DFT results

DFT (r2SCAN) gives LuAsS in I4/mmm, No. 139 a calculated band gap of 0.00 eV. DFT (r2SCAN) gives TlHClF in Ima2, No. 46 a calculated band gap of 3.32 eV. HSE06@PBE predicts that vacancy-ordered double perovskite cesium hexabromostannate in Fm-3m, No. 225 has a calculated band gap of 2.46 eV. hybrid DFT (HSE06) predicts that rock salt calcium telluride (at 2 GPa) has a calculated band gap of 2.10 eV. In experiments on CaTe (Fm-3m) at ambient pressure, the optical gap is 4.1 eV. r2SCAN+rVV10 predicts that CsBi in P21/c has a calculated band gap of 0.53 eV. hybrid DFT (HSE06) predicts that Na2TaNbO6 in R3, No. 146 has a calculated band gap of 4.04 eV. DFT (r2SCAN) gives Ti2Mo3 in R-3m, No. 166 a calculated band gap of 0.00 eV. HSEsol gives MgS2 in Pa-3, No. 205 a calculated band gap of 3.49 eV. DFT (r2SCAN) gives pyrite-type magnesium fluoride a calculated band gap of 8.03 eV. Measurements on MgF2 (P42/mnm) find a band gap of 12.2 eV. hybrid DFT (HSE06) predicts that NaBeBN2 in Fmmm, No. 69 has a calculated band gap of 4.46 eV. HSE06@PBE gives Li3Sb in Fm-3m (+1% uniaxial strain along [111], other dimensions held) a calculated band gap of 1.19 eV. In experiments on unstrained Li3Sb (β, Fm-3m), the band gap is 1.25 eV. HSEsol predicts that NaCd2AlS4 in I-4, No. 82 has a calculated band gap of 3.02 eV.